Calculated properties

With DFT-PBEsol, we obtain for hcp Pd (P63/mmc, #194) a lowest Γ-point phonon frequency excluding acoustic modes (imaginary reported as negative) of 71.31 cm⁻¹, an average linear CTE at room temperature of 10.75 ppm/K, an overall Grueneisen parameter (T = 300 K) of 2.268, a heat capacity C_p at room temperature of 25.83 J/(mol K) and a S_298.15 of 37.45 J/(mol K). In experiments on Pd (Fm-3m), the standard entropy is 37.6 J/(mol K) (298.15 K, evaluated compilation). In experiments on Pd (fcc, Fm-3m), the linear thermal expansion coefficient is 11.8 10⁻⁶/K (293 K), the Grüneisen parameter is 2.18 and the heat capacity is 6.21 cal/(mol K).
Calculations on Y5Se (Cm, #8) with DFT-r2SCAN yield a hull distance of 121 meV atom⁻¹, an atomization energy per atom of 4.41 eV atom⁻¹, a density of states at the Fermi level of 0.64 per eV per atom, an unrenormalized Sommerfeld coefficient γ_0 of 9.06 mJ/(mol K²) and a density of 4.73 g/cm3.
Calculations on NiPt3Au4 (R-3m, #166) with PBEsol+DMFT yield an electronic heat capacity coefficient of 16.584 mJ/(mol K²).
With DFT-r2SCAN, we obtain for Mg5Al9 (R-3m, #166) a hull distance of 56 meV atom⁻¹, an atomization energy per atom of 2.88 eV atom⁻¹, a density of states at the Fermi level of 0.38 per eV per atom, an unrenormalized Sommerfeld coefficient γ_0 of 12.6 mJ/(mol K²) and a density of 2.27 g/cm3.
With PBEsol+DMFT, we obtain for Al2V2O7 (C2/c) an electronic heat capacity coefficient of 95.15 mJ/(mol K²).
With r2SCAN+rVV10, we obtain for Sn2WO5 (P21/c, #14) a S_vib(50 K) of 24.8 J/(mol K), a S_vib(100 K) of 66.4 J/(mol K), a S_vib(200 K) of 139.2 J/(mol K), a S_vib(298 K) of 196.8 J/(mol K), a S_vib(600 K) of 318.4 J/(mol K) and a S_vib(1000 K) of 416.0 J/(mol K).
With DFT-r2SCAN, we obtain for MgAu6 (P4/mmm, #123) a hull distance of 65 meV atom⁻¹, an atomization energy per atom of 3.35 eV atom⁻¹, a density of states at the Fermi level of 0.28 per eV per atom, an unrenormalized Sommerfeld coefficient γ_0 of 4.55 mJ/(mol K²), a density of 15.25 g/cm3 and a formation energy with SOC of -0.178 eV atom⁻¹.
With DFT-r2SCAN, we obtain for TiRuRhAl (F-43m, #216) a lowest Γ-point phonon frequency excluding acoustic modes (imaginary reported as negative) of 239.4 cm⁻¹, an average linear CTE at room temperature of 6.694 ppm/K, an overall Grueneisen parameter (T = 300 K) of 1.713, a heat capacity C_p at room temperature of 89.96 J/(mol K) and a S_298.15 of 96.80 J/(mol K).
Calculations on co-substituted AuSn (Pd on 2/10 Au sites, Al on 2/10 Sn sites) with DFT-r2SCAN yield a ΔV/V on formation from the elements of 0.945 %, a formation enthalpy of -0.298 eV/atom and a reaction energy for formation from competing phases of 0.042 eV/atom.
With PBEsol+DMFT, we obtain for Y2RuNiZn (Imm2) (-1% biaxial strain in the (001) plane) an electronic heat capacity coefficient of 8.765 mJ/(mol K²).
Calculations on CrP (Cmcm, #63) with PBEsol+DMFT yield an electronic heat capacity coefficient of 6.232 mJ/(mol K²).
Calculations on amorphous Ca0.55Mg0.45 with DFT-r2SCAN (remark: a learned potential made the glass) yield a vibrational entropy S_vib at room temperature of 4.65 k_B per atom and a zero-point vibrational energy of 25.1 meV atom⁻¹.
Calculations on Ba3MgAg3 (C2/m, #12) with DFT-r2SCAN yield a hull distance of 16 meV atom⁻¹, an atomization energy per atom of 2.58 eV atom⁻¹, a density of states at the Fermi level of 0.66 per eV per atom, an unrenormalized Sommerfeld coefficient γ_0 of 10.85 mJ/(mol K²) and a density of 5.24 g/cm3.
With PET-OMat, harmonic, on a structure that the potential relaxed and DFT didn't, we obtain for PmScSiO5 (P-1, #2) an ω_upper/ω_lower of the lowest phonon gap (MLIP, 1 if none) of 1.12, a zero-point energy from a machine-learned potential of 73.9 meV atom⁻¹ and a MLIP vibrational entropy S_vib at 298 K of 148.0 J/(mol K).
With r2SCAN+rVV10, we obtain for cotunnite-type PbBr2 (Pnma, #62) a S_vib(50 K) of 36.9 J/(mol K), a S_vib(100 K) of 77.1 J/(mol K), a S_vib(200 K) of 125.4 J/(mol K), a S_vib(298 K) of 154.8 J/(mol K), a S_vib(600 K) of 206.7 J/(mol K) and a S_vib(1000 K) of 244.8 J/(mol K). Experimentally, it has a standard entropy of 161.4 J/(mol K) (C23, 298 K).
With r2SCAN, harmonic, at constant volume, we obtain for La2Rh6P (Fm-3m, #225) a harmonic vibrational heat capacity at 298 K calculated with r2SCAN of 212.4 J/(mol K).
Calculations on Tm2BeB3C2 (Pmc21, #26) with r2SCAN, quasi-harmonic to first order, at constant pressure, with the electrons' part, if any yield a heat capacity at constant pressure at room temperature (r2SCAN) of 130.4 J/(mol K).
With DFT-r2SCAN, we obtain for La3Mg7Al4 (C2/m) a hull distance of 44 meV atom⁻¹, an atomization energy per atom of 2.97 eV atom⁻¹, a density of states at the Fermi level of 0.37 per eV per atom, an unrenormalized Sommerfeld coefficient γ_0 of 12.2 mJ/(mol K²) and a density of 3.31 g/cm3.
With PBEsol+DMFT, we obtain for Y3Ru2Au (P4/mmm, #123) an electronic heat capacity coefficient of 8.712 mJ/(mol K²).
With r2SCAN+rVV10, we obtain for ordered HgSe0.25S0.75 (Pmn21, #31) a hull distance of 42 meV atom⁻¹, an atomization energy per atom of 2.07 eV atom⁻¹, a density of states at the Fermi level of 0.004 per eV per atom, an unrenormalized Sommerfeld coefficient γ_0 of 0.016 mJ/(mol K²), a density of 7.68 g/cm3 and a formation energy with SOC of -0.215 eV atom⁻¹.
Calculations on La5Ni2Au (I4/mcm) with DFT-r2SCAN yield a hull distance of 23 meV atom⁻¹, an atomization energy per atom of 4.41 eV atom⁻¹, a density of states at the Fermi level of 0.89 per eV per atom, an unrenormalized Sommerfeld coefficient γ_0 of 16.80 mJ/(mol K²), a density of 7.78 g/cm3 and a formation energy with SOC of -0.371 eV atom⁻¹.
Calculations on Hf2NbCo2 (Immm, #71) with DFT-r2SCAN yield a hull distance of 165 meV atom⁻¹, an atomization energy per atom of 5.89 eV atom⁻¹, a density of states at the Fermi level of 0.82 per eV per atom, an unrenormalized Sommerfeld coefficient γ_0 of 9.65 mJ/(mol K²), a density of 11.48 g/cm3 and a formation energy with SOC of -0.171 eV atom⁻¹.
Calculations on Sr2AgGa (P4/mmm, #123) with DFT-r2SCAN yield a hull distance of 92 meV atom⁻¹, an atomization energy per atom of 2.63 eV atom⁻¹, a density of states at the Fermi level of 0.70 per eV per atom, an unrenormalized Sommerfeld coefficient γ_0 of 6.60 mJ/(mol K²) and a density of 4.97 g/cm3.
Calculations on Ta8Tc (I4/mmm) with DFT-r2SCAN yield a hull distance of 25 meV atom⁻¹, an atomization energy per atom of 7.90 eV atom⁻¹, a density of states at the Fermi level of 0.91 per eV per atom, an unrenormalized Sommerfeld coefficient γ_0 of 19.26 mJ/(mol K²), a density of 16.25 g/cm3 and a formation energy with SOC of -0.134 eV atom⁻¹.